| Compound | Space group | measured | Method | Remark | Result |
|---|---|---|---|---|---|
| triclinic copper manganese fluoride (Cu2Mn3F10) | P-1, No. 2 | - | r2SCAN+U | the magnetic order is undecided | maximum on-site magnetic moment 4.25 μB; J_s 0.00 T; min(E_non-FM) − E_FM -27.8 meV per magnetic atom |
| orthorhombic Ti-Zn-Al compound TiZnAl | Imma, No. 74 | - | r2SCAN | the magnetic order is undecided | maximum on-site magnetic moment 0.69 μB; J_s 0.00 T; absolute DOS spin polarization at E_F 0.0 %; min(E_non-FM) − E_FM -4 meV per magnetic atom |
| orthorhombic chromium titanium oxide (Cr2TiO6) | Fddd, No. 70 | - | PBE | - | maximum on-site magnetic moment 1.69 μB; J_s 0.47 T; absolute DOS spin polarization at E_F 100 %; min(E_non-FM) − E_FM 50 meV per magnetic atom |
| orthorhombic U2BeSi4B3 | Pmm2, No. 25 | - | r2SCAN | - | maximum on-site magnetic moment 1.56 μB; J_s 0.00 T; absolute DOS spin polarization at E_F 0.0 %; min(E_non-FM) − E_FM -51 meV per magnetic atom |
| orthorhombic rubidium nickel oxide (RbNiO2) | Pmmn, No. 59 | - | r2SCAN+rVV10 | the magnetic order is undecided | maximum on-site magnetic moment 1.72 μB; J_s 0.00 T |
| Fe5CoB2 | C2/m | - | r2SCAN | - | maximum on-site magnetic moment 2.97 μB; J_s 2.12 T; absolute DOS spin polarization at E_F 16 %; min(E_non-FM) − E_FM 52 meV per magnetic atom |
| BaGaRuO5 | C2/c | - | r2SCAN | - | maximum on-site magnetic moment 1.38 μB; J_s 0.00 T; min(E_non-FM) − E_FM -139.7 meV per magnetic atom |
| Sr2Gd3Mg4 | I4/mmm | - | PBE | - | maximum on-site magnetic moment 7.17 μB; J_s 0.30 T; absolute DOS spin polarization at E_F 4 %; min(E_non-FM) − E_FM -6 meV per magnetic atom |
| trigonal barium cobalt niobate | P-3m1, No. 164 | ordered moment 1.02 μB (for Co, 0.244 K, neutron powder diffraction), saturation moment per atom 0.1 μB (powder, in a saturating field, 0.5 K, SQUID magnetometry) | r2SCAN | - | maximum on-site magnetic moment 2.60 μB; J_s 0.00 T |
| β-manganese monoboride | - | saturation moment per atom 0.96 μB (0 K) | r2SCAN | - | maximum on-site magnetic moment 2.15 μB; J_s 1.46 T; absolute DOS spin polarization at E_F 28 %; min(E_non-FM) − E_FM 114 meV per magnetic atom |
| Ba3TiTc2O9 | P4/mmm | - | r2SCAN | - | maximum on-site magnetic moment 1.48 μB; J_s 0.00 T; min(E_non-FM) − E_FM -401 meV per magnetic atom |
| orthorhombic zirconium boride (Zr3B4) | Immm, No. 71 | - | r2SCAN | - | maximum on-site magnetic moment 0.05 μB; J_s 0.03 T; absolute DOS spin polarization at E_F 30 %; min(E_non-FM) − E_FM 1 meV per magnetic atom |
| monoclinic nickel vanadium selenide (Ni2VSe4) | Cm, No. 8 | - | r2SCAN | - | maximum on-site magnetic moment 1.42 μB; J_s 0.13 T; absolute DOS spin polarization at E_F 53 % |
| Ca4FeO5 | R-3m | - | r2SCAN+U+rVV10 | the magnetic order is undecided | maximum on-site magnetic moment 3.55 μB; J_s 0.36 T; min(E_non-FM) − E_FM 0.0 meV per magnetic atom |
| Na2BeCoO4 | Pc | - | r2SCAN | - | maximum on-site magnetic moment 2.96 μB; J_s 0.00 T; min(E_non-FM) − E_FM -25 meV per magnetic atom |
| orthorhombic vanadous chloride | Pmmn, No. 59 | - | r2SCAN+U | - | maximum on-site magnetic moment 2.41 μB; J_s 0.00 T; min(E_non-FM) − E_FM -70 meV per magnetic atom |